DFT results

| compound | space group | case | experiment | method | remark | result |
|---|---|---|---|---|---|---|
| ZrSiO$_4$ | No. 141 | substitutional N on the O site | - | hybrid DFT (HSE06) | - | magnetic moment (q = +2) 1 Bohr magnetons; magnetic moment (q = +1) 0 Bohr magnetons; magnetic moment (q = 0) 1 Bohr magnetons; magnetic moment (q = -1) 0 Bohr magnetons |
| C$_{13}$H$_9$ClO$_4$ | No. 4 | - | - | r2SCAN+rVV10 | - | hole effective mass along a 1.3 mₑ; hole mass along the b-axis 30 mₑ |
| CaRuRh$_2$Ga$_4$ | No. 166 | - | - | DFT (r2SCAN) | - | calcium 3d density of states at the Fermi energy per eV per calcium atom 0.17; ruthenium 4d density of states at the Fermi energy per eV per ruthenium atom 0.45; rhodium 4d density of states at the Fermi energy per eV per rhodium atom 0.30; gallium 4s density of states at the Fermi energy per eV per gallium atom 0.042; gallium 4p density of states at the Fermi energy per eV per gallium atom 0.17 |
| β-NaFeO2-type LiInS$_2$ | - | temperature: 300 | thermal conductivity 7.6 W/(m K) (along c, 300 K) | hybrid DFT (HSE06) | - | κ$_L$ along c at 300 K (HSE06, phonon BTE) 7.51 W m⁻¹ K⁻¹ |
| Li$_2$ZnSi | No. 194 | - | - | DFT (r2SCAN) | - | shear modulus of elasticity 46.1 GPa; Young's modulus of elasticity 105 GPa; Poisson's ratio (μ) 0.14; mass density 2.85 g/cm³; inverse volume compressibility 46.0 GPa; universal anisotropy factor A$_U$ 0.86 |
| PdInSb | No. 129 | - | - | DFT (r2SCAN) | - | net magnetic moment μ 0.00 Bohr magnetons per atom |
| Er$_2$HfS$_5$ | No. 62 | Hf vacancy, in the growth that favours it most | - | r2SCAN with HSE06 band edges | further charges may be stable | defect formation energy ΔH$_D$,q (q = +2, E$_F$ = E$_V$) 1.55 eV; defect formation energy ΔH$_D$,q (q = +1, E$_F$ = E$_V$) 2.23 eV; defect formation energy ΔH$_D$,q (q = 0, E$_F$ = E$_V$) 2.92 eV; defect formation energy ΔH$_D$,q (q = -2, E$_F$ = E$_V$) 5.20 eV; defect formation energy ΔH$_D$,q (q = -3, E$_F$ = E$_V$) 6.66 eV; defect formation energy ΔH$_D$,q (q = -4, E$_F$ = E$_V$) 7.97 eV |
| perovskite BaZrS$_3$ | No. 62 | - | Young's modulus 84.2 GPa (single crystal, nanoindentation) | r2SCAN+rVV10 | - | shear modulus of elasticity 36 GPa; Young's modulus of elasticity 95 GPa |
| VW6Cr | Cmmm | - | - | DFT (r2SCAN) | - | 3d orbital population per V atom (occupied states) 3.9; band center ε_3d − E$_F$ of occupied V states -1.95 eV; 5d orbital population per W atom (occupied states) 4.9; band center ε_5d − E$_F$ of occupied W states -3.00 eV; 3d orbital population per Cr atom (occupied states) 5.1; band center ε_3d − E$_F$ of occupied Cr states -2.11 eV |
| Na$_3$Y$_2$AcS$_6$ | No. 12 | - | - | DFT (r2SCAN) | - | hull distance 20 meV per atom; E$_{coh}$ 4.84 eV per atom; mass density 3.79 g/cm³; formation energy per atom including spin-orbit coupling -2.115 eV per atom |
| Bi$_4$As$_2$Se$_3$ | No. 164 | -2% uniaxial strain along [1-100] | - | HSE06+D3 | - | average volume per atom 27.7 Å^3/atom |
| EuBi2O4Br | P4/mmm | Ca substituting for Eu, 1 in 4 | - | DFT (r2SCAN) | - | energy of substitution 2.07 eV |
| La$_2$Ni$_2$SbP | No. 187 | substitutional Au on the Ni site (next to 3 Sb), 1 in 8 | - | DFT (PBEsol) | - | electronic density of states near the Fermi level (within about 0.4 eV) 0.614 states/eV per atom |
| Na$_3$ErY$_2$S$_6$ | No. 12 | - | - | r2SCAN shifted to the HSE06 gap | - | long-wavelength index of refraction 2.20; ε$_{inf}$ 4.84; n at 589 nm 2.30; Δn(λ → ∞) 0.106; Δn(589 nm) 0.131; V$_d$ 16 |
| Ni$_2$Te | No. 164 | - | - | r2SCAN+rVV10 | - | nickel 3d density of states at the Fermi energy per eV per nickel atom 0.70; tellurium 5s density of states at the Fermi energy per eV per tellurium atom 0.014; tellurium 5p density of states at the Fermi energy per eV per tellurium atom 0.32 |
| TbVO4 | I41/amd | - | bulk modulus 122 GPa (zircon, powder, 300 K, high-pressure synchrotron XRD) | DFT (r2SCAN) | 4f levels left out | slope of E$_g$ versus pressure 7.6 meV/GPa; calculated volumetric deformation potential of the energy gap -1.07 eV; calculated V(∂E$_g$^dir/∂V) -1.07 eV; inverse volume compressibility 141 GPa |